Calculated properties

The point defect Ho_Sr in monoclinic Sr₃WO₆ in P2₁/c (at (0, 0, 0) on Wyckoff site 2a, growth optimized to form this defect) was studied in r²SCAN with HSE06 band edges (remark: further charges may be stable), where its formation energy at the VBM for charge state +1 equals -3.38 eV and its formation energy at the VBM for charge state 0 equals 0.45 eV.
Within hybrid DFT (HSE06), Ti2AlC MAX phase in P63/mmc is found to have an electronic DOS in a window of about ±0.2 eV centered on the Fermi energy of 0.246 states/eV per atom.
hexagonal MoMn₂ in P6₃/mmc was studied in DFT (r2SCAN), where its bulk modulus B0 equals 106 GPa.
Within r²SCAN+U, hexagonal BaFe₂O₄ in P6₃22 is found to have a distance to the convex hull of 31 meV atom⁻¹ and a D_calc of 4.56 g/cc. In the lab, BaFe2O4 (hexagonal, P63/mmc) shows a density of 4.78 g/cm³ (298 K, X-ray).
Within r²SCAN+rVV10, monoclinic BaC₂O₄·2H₂O in P2₁/c is found to have a √⟨u_a²⟩ of Ba at 298 K of 0.117 Å, a u_rms(Ba) along b at 298 K of 0.094 Å, an rms vibrational amplitude of barium in the c direction at 298 K of 0.106 Å, a √⟨u_a²⟩ of H at 298 K of 0.172 Å, a u_rms(H) along b at 298 K of 0.172 Å and an rms vibrational amplitude of hydrogen in the c direction at 298 K of 0.188 Å.
VO2F·H2O in P1 was studied in r²SCAN+D4, where its magnetic moment per atom equals 0.00 μB per atom.
triclinic C₃₀H₃₀N₂O₁₆Y₂ in P1̄ was studied in r²SCAN+rVV10, where its 45 component of the elastic stiffness tensor in Voigt notation equals -8.1 GPa, its 46 component of the elastic stiffness tensor in Voigt notation equals 6.8 GPa and its 56 component of the elastic stiffness tensor in Voigt notation equals -0.2 GPa.
Within PET-OMAD-S (machine-learned potential), monoclinic PbCd₂SeTe₂ in Cm (-1.5% strain applied along the [010] axis) is found to have an E(ε) − E(0) of 0.782 meV atom⁻¹ and an axial stress under uniaxial loading (tensile positive) of -0.471 GPa.
Within DFT (r2SCAN), In4AsSb3 in Pmm2 (-1% biaxial strain in the (001) plane) is found to have a lowest optical phonon frequency at Γ (imaginary shown as negative) of 38.87 1/cm.
LaNi2Al5 in Immm was studied in DFT (r2SCAN), where its D_calc equals 4.78 g/cc, its ΔE vs. competing phases equals -33 meV atom⁻¹, its energy of cohesion equals 4.54 eV atom⁻¹ and its DOS(EF) equals 0.31 per eV per atom.
hexagonal Zr₂Se in P6₃/mmc (under biaxial strain of +1% in the (112̄0) plane) was studied in PET-MAD-S 1.6 (machine-learned potential), where its E(ε) − E(0) equals 2.153 meV atom⁻¹ and its direction-averaged in-plane stress σip (positive for tension) equals 1.560 GPa.
NaCl-type PuAs was studied in r²SCAN+rVV10, where its real part of the dielectric function at 633 nm equals 7.7 and its dielectric loss factor ε″ at 633 nm wavelength equals 8.7.
Within r²SCAN+rVV10, the MgTe₂O₅(010)/hexagonal MoTe₂(0001) interface is found to have a work of separation W_sep of 0.349 J/m2, a minimum distance across the interface d_min of 3.12 Å and an interface dipole potential step ΔV of 0.184 eV.
hexagonal CaMgGe in P6₃/mmc was studied in HISS, where its lowest optical phonon frequency at Γ (imaginary shown as negative) equals -76.14 1/cm.
the CuTe(001)/tetragonal GeO₂(100) interface was studied in r²SCAN+rVV10, where its minimum distance across the interface d_min equals 3.32 Å and its interface dipole potential step ΔV equals -1.17 eV.
Within r²SCAN+U, CaMo2O(PO4)2 in Pnma is found to have a rigidity modulus of 47.9 GPa, a Young's modulus of elasticity of 124 GPa, a Poisson's ratio (μ) of 0.29, a D_calc of 4.05 g/cc, a K of 87.1 GPa and an elastic anisotropy (universal index) of 2.0.
the In₀.₅₆₂₅Al₀.₄₃₇₅As₀.₉₃₇₅Sb₀.₀₆₂₅/AlAsSb (Sb fraction 0.5625) interface on a (001) InP substrate was studied in HSE06 with spin–orbit coupling, where its conduction band offset of AlAs₀.₄₃₇₅Sb₀.₅₆₂₅ with respect to In₀.₅₆₂₅Al₀.₄₃₇₅As₀.₉₃₇₅Sb₀.₀₆₂₅ equals 0.512 eV, its valence band offset of In₀.₅₆₂₅Al₀.₄₃₇₅As₀.₉₃₇₅Sb₀.₀₆₂₅ with respect to AlAs₀.₄₃₇₅Sb₀.₅₆₂₅ equals -0.204 eV, its computed Eg(In₀.₅₆₂₅Al₀.₄₃₇₅As₀.₉₃₇₅Sb₀.₀₆₂₅) equals 1.171 eV and its computed Eg(AlAs₀.₄₃₇₅Sb₀.₅₆₂₅) equals 1.480 eV.
Within DFT (r2SCAN), Y8Si11 in Imm2 is found to have a bulk modulus B0 of 91 GPa.
Within DFT (r2SCAN), rhombohedral MgPdF₆ in R3̄ is found to have an average on-site force constant of Mg of 165 N/m, an average on-site force constant of Pd of 794 N/m and an average on-site force constant of F of 161 N/m.
trigonal V₂SiMoC₄ in P3m1 (under biaxial strain of -1.5% in the (0001) plane) was studied in DFT (PBEsol), where its electronic DOS in a window of about ±0.2 eV centered on the Fermi energy equals 0.507 states/eV per atom, its E(ε) − E(0) equals 4.308 meV atom⁻¹ and its direction-averaged in-plane stress σip (positive for tension) equals -4.152 GPa.
(C8H14N2)Cl2 in P-1 was studied in r²SCAN with spin–orbit coupling, where its spin-splitting energy ΔE (VB) equals 0.00 meV, its coefficient α of the SOC-induced valence-band spin splitting equals 0.00 eV Å, its spin splitting of the conduction band equals 0.00 meV and its SOC-induced spin-splitting parameter α (conduction band) equals 0.00 eV Å.
Pb(001) on TaN-ended TaN(11−21) (ε-TaN structure) was studied in r²SCAN+rVV10, where its work of separation W_sep equals 1.55 J/m2, its work of adhesion Wad (at most 2γ_metal) equals 0.93 J/m2, its equilibrium contact angle equals 0 deg and its interfacial separation equals 2.38 Å.
Within sX-LDA, the (101̄0) face of trigonal GaAl₂N₃ in P31m (4.7 Å thick film) is found to have a computed smallest direct gap of 2.409 eV. In the lab, GaAl2N3 (alloy, P63mc) shows a band gap of 4.87 eV (film, optical transmittance and reflectance).
monoclinic ZrHfSe₂Te₂ in P2/m was studied in rVV10, where its cell volume per atom equals 28.9 Å3/atom.